Te [R-3] by PET-OMAD-S (machine-learned potential) (remark: without LO-TO splitting) → highest Γ-point phonon frequency 125 cm⁻¹ [observed: Te (hexagonal (trigonal) tellurium, P3121): highest zone-centre phonon 141.1 cm⁻¹ (Raman)]
orthorhombic TiCoPt [No. 63] by r2SCAN + SOC → MAE/V 2.01 MJ/m³, MAE 0.52 meV per magnetic atom
Rb4KNaSb2 [P-6m2] by r2SCAN → harmonic average of the effective mass of holes over crystal directions 1.437 m_e
PtS2 [R-3m], sheet, 2 layers by rev-vdW-DF2 → VBM depth below vacuum 6.1 eV
Ba2SnO2Se2 [I4/mmm] by r2SCAN shifted to the HSE06 gap → theoretical offset of the absorption onset above the band gap 0.50 eV, energy at which direct absorption first reaches 10 per micrometre 3.25 eV, direct contribution to the absorption coefficient at 589 nm 4.7 per μm, ideal solar cell efficiency η (thickness L = 0.5 μm, direct absorption) 24.3 %
rhombohedral ZrPt<sub>3</sub> [No. 166] by r2SCAN → shear modulus μ 105 GPa, Young's modulus E 275 GPa
monoclinic Cu<sub>2</sub>CaGeTe<sub>4</sub> [No. 5] by HSE06 → theoretical energy gap 0.7 eV
monoclinic Mg(H<sub>2</sub>PO<sub>4</sub>)<sub>2</sub>·2H<sub>2</sub>O [No. 14], electrons in the conduction band by HSE06 + SOC → peak thermoelectric power factor per relaxation time at room temperature 3.0 ×10¹⁰ W/(m K² s), peak thermoelectric power factor per relaxation time at 600 K 8.2 ×10¹⁰ W/(m K² s), peak thermoelectric power factor per relaxation time at 900 K 15 ×10¹⁰ W/(m K² s)
tetragonal CaLa<sub>4</sub>Sn<sub>15</sub> [No. 123] by r2SCAN → DOS at E<sub>F</sub> with SOC 0.62 per eV per atom
monoclinic Ag<sub>3</sub>IrF<sub>7</sub> [No. 8] by HSE06 → largest magnitude of the magnetisation integrated over one Ir-centred atomic sphere 0.52 μB
tetragonal MgCdSe<sub>2</sub> [No. 115], point defect Se<sub>Cd</sub> by r2SCAN+rVV10 with HSE06 band edges → emission bandwidth at room temperature for electron capture by a center of charge +1 0.44 eV
C16H11CdIN2O [P-1] by HSE06 → theoretical energy gap 2.4 eV